Tables give the first ionization energy of mercury as 1007 kJ/mol.

The first ionization energy of samarium is 545 kJ/mol.

The first ionization energy of hydrogen is 1312 kJ/mol.

Gadolinium's first ionization energy is 593 kJ/mol.

The measured first ionization energy of plutonium is 581 kJ/mol.

In the gas phase, actinium has a first ionization energy of 519 kJ/mol as a free atom.

The element krypton has a first ionization energy of 1351 kJ/mol.

The measured first ionization energy of neptunium is 605 kJ/mol.

The first ionization energy of the radium atom is 509 kJ/mol.

The first ionization energy of iridium is 865 kJ/mol.